Simulation summary

compound & space group & case & expt. & functional & remark & result \\
\hline
MgBr$_{2}$(0001)/Bi$_{2}$Te$_{3}$(0001) heterointerface & - & - & - & r²SCAN+rVV10 with HSE06 band edges & - & valence offset (film less substrate) -2.52 eV; conduction offset (film less substrate) 2.68 eV \\
FeB-type TiSi & Pnma & +2.25% shear strain between [100] and [010] & - & CHGNet 0.3.0 (machine-learned potential) & - & energy relative to the unstrained cell 1.338 meV/atom; shear stress 1.377 GPa \\
RaSrSTe & Cm & - & - & r²SCAN+SOC & doubtful: it includes the strain energy of another functional's geometry & energy relative to the R3m order 19.35 meV/atom \\
Rb2ZrBr6 & Fm-3m & on the lattice of Rb2ZrCl6 & - & HSE06+BSE & - & binding energy of the lowest direct exciton 1.175 eV; energy of the lowest bright exciton 2.921 eV \\
K2NaCdCl5 & Cmc21 & - & - & r²SCAN with spin–orbit coupling & - & valence spin splitting 44 meV; valence spin splitting coefficient α 0.23 eV Å; conduction spin splitting 0.00 meV \\
Tl3TaS4 & I-43m & - & optical gap = 2.6 eV (optical transmittance edge), band gap = 2.7 eV (optical absorption edge) & HSE & - & calculated least direct gap 3.37 eV; calculated band gap with spin-orbit coupling 2.74 eV \\
AlHfMo3O8 & P63mc & - & - & r²SCAN+U & - & largest atomic moment 1.59 μB; magnetisation 0.00 T; lead of parallel spins over the best other order -213 meV per magnetic atom \\
Hf$_{2}$TiSnB$_{4}$ & P$\bar{6}$m2 & - & - & r²SCAN & - & phonon-limited resistivity at 300 K 9.8 μΩ cm \\
ZrMn6GaSi5 & P-6m2 & - & - & r²SCAN & - & density of states within about 0.4 eV of the Fermi level 0.418 states/eV per atom; spin polarisation near the Fermi level 14.77 %; largest spin moment on one atom 2.175 μB \\
Ca$_{3}$Fe$_{3}$SbSi$_{2}$O$_{14}$ & P321 & - & - & r²SCAN+U & - & volume 12.6 Å³ per atom \\
LaGaTeSe & Pm & (2,2) superlattice & - & TPSS & - & formation energy -1.28 eV per atom \\
Ca$_{3}$AgAl$_{3}$Sn$_{2}$ & P$\bar{6}$2m & - & - & PET-OMAD-S (machine-learned potential) & - & shear modulus (Hill average) 35.27 GPa; Young's modulus (Hill average) 86.71 GPa; elastic constant C11 91.66 GPa; elastic constant C12 33.25 GPa; elastic constant C13 33.26 GPa; elastic constant C33 97.64 GPa \\
Na$_{4}$Au$_{2}$SbP & Amm2 & - & - & r²SCAN with spin–orbit coupling & - & valence spin splitting 0.00 meV; valence spin splitting coefficient α 0.06 eV Å; conduction spin splitting 14 meV; conduction spin splitting coefficient α 0.52 eV Å \\
Ti2TaAuC & P4/mmm & - & - & r²SCAN & - & states at the Fermi level 0.79 per eV per atom \\
CaRh$_{3}$Ga$_{2}$ & P6/mmm & - & - & r²SCAN & - & unscreened plasma energy of free electrons 5.32 eV; least unscreened plasma energy over polarisations 3.49 eV; lowest plasmon 12.02 eV; plasmonic quality −ε1/ε2 at 633 nm 0.59; sunlight absorbed by an opaque piece 34 %; daylight through a 10 nm film 31 % \\
Zr$_{3}$AlO & Cmcm & +0.5% (001) biaxial strain & - & SevenNet-l3i5 (machine-learned potential) & - & energy relative to the unstrained cell 0.617 meV/atom; mean in-plane stress, positive in tension 1.112 GPa \\
Sm$_{2}$BiO$_{2}$ (001) & I4/mmm & terminated by a half layer of Bi, with Sm beneath & - & r²SCAN & - & tensile surface stress averaged over directions -0.3 N/m \\
Mg2GeSe4 & I-42m & at 300 K & - & r²SCAN+rVV10 & - & frequency below which heat is carried (50%) 38 cm-1; frequency below which heat is carried (90%) 106 cm-1 \\
VMn$_{2}$Co$_{5}$ & I4/mmm & - & - & r²SCAN & - & site moments (V) -0.36 μB; site moments (Mn) 3.46 μB \\
Al$_{2}$GeSe & I$\bar{4}$2d & Ge vacancy & - & DD-RSH-CAM & further charges may be stable & transition level above valence band (+2/0) 0.43 eV; transition level below conduction band (+2/0) 1.46 eV; transition level above valence band (0/-2) 1.24 eV; transition level below conduction band (0/-2) 0.65 eV \\
pyrite-type MgO$_{2}$ & - & - & - & r²SCAN & - & lowest optical phonon at the zone centre (negative if imaginary) 227.3 cm⁻¹; mean electronic relative permittivity 2.849; long-wavelength refractive index (mean over directions) 1.688; birefringence (extraordinary less ordinary index) 0.000 \\
ThSbSe & P4/nmm & - & - & r²SCAN+rVV10 & - & wavelength (dip in reflectance) 600 nm; reflectance (dip in reflectance) 30 % \\
LiSr$_{3}$SbO$_{6}$ & R$\bar{3}$c & electron carriers & - & r²SCAN with spin–orbit coupling & - & highest power factor over relaxation time (300 K) 2.7 ×10¹⁰ W/(m K² s); highest power factor over relaxation time (600 K) 7.3 ×10¹⁰ W/(m K² s); highest power factor over relaxation time (900 K) 13 ×10¹⁰ W/(m K² s) \\
K$_{4}$PbSi$_{2}$Se$_{6}$ & C2 & - & - & r²SCAN+rVV10 & - & mean Bader charge (K) 0.80 e; mean Bader charge (Pb) 0.98 e; mean Bader charge (Si) 1.66 e; mean Bader charge (Se) -1.25 e \\
Cu$_{2}$O (110) & Imma & terminated by a half layer of Cu, with O beneath & - & r²SCAN & - & outer atoms move out from slab middle (Cu) -1.06 Å \\
ZnAuTe$_{2}$ & I$\bar{4}$2d & - & - & r²SCAN+rVV10 & - & plasma frequency 3.54 eV; rms Fermi velocity 4.36 ×10⁵ m/s; resistivity times mean free path 20.0 ×10⁻¹⁶ Ω m²; lowest plasma frequency 3.46 eV; highest plasma frequency 3.70 eV; resistivity times mean free path along best axis 19.8 ×10⁻¹⁶ Ω m² \\
CaRh2Si2 & I4/mmm & holes & - & r²SCAN with spin–orbit coupling & The undoped crystal's own electrons and holes change the coefficient by 10 μV/K or more up to 10²¹ per cm³ at 300 K, up to 10²¹ at 600 K and up to 10²¹ at 900 K, and the second set's often at heavier doping and lower temperature too. Those values hang on the overlap, and on giving electrons and holes the same relaxation time. HSE06 gives these bands no gap & Seebeck coefficient at 300 K (doping 1e+18 per cm³) 0 μV/K; Seebeck coefficient at 300 K (doping 1e+19 per cm³) 0 μV/K; Seebeck coefficient at 300 K (doping 1e+20 per cm³) 0 μV/K; Seebeck coefficient at 300 K (doping 1e+21 per cm³) 0 μV/K \\
BaPd$_{8}$As$_{4}$ & I4/m & - & - & r²SCAN & - & absorption of a small sphere in water (400 to 700 nm) 25 μm²/μm³; absorption of a small sphere in water (700 to 1350 nm) 5.2 μm²/μm³ \\
TaMo$_{4}$ & I4/mmm & - & - & PET-OMAD-S (machine-learned potential) & - & formation energy -0.09 eV per atom \\
Ba2CdUO6 & Fm-3m & - & - & r²SCAN & - & mean Bader basin volume (Ba) 24.3 Å³; mean Bader basin volume (Cd) 13.4 Å³; mean Bader basin volume (U) 13.6 Å³; mean Bader basin volume (O) 14.4 Å³ \\
HfVMn$_{4}$ & R3m & - & - & r²SCAN & - & interband ε2 (3 eV) 16; interband ε2 (5 eV) 9.5 \\
RbLuMo$_{2}$O$_{8}$ & P$\bar{3}$m1 & - & - & r²SCAN & - & energy above hull 15 meV/atom; cohesive energy 5.86 eV/atom; density 4.14 g/cm³ \\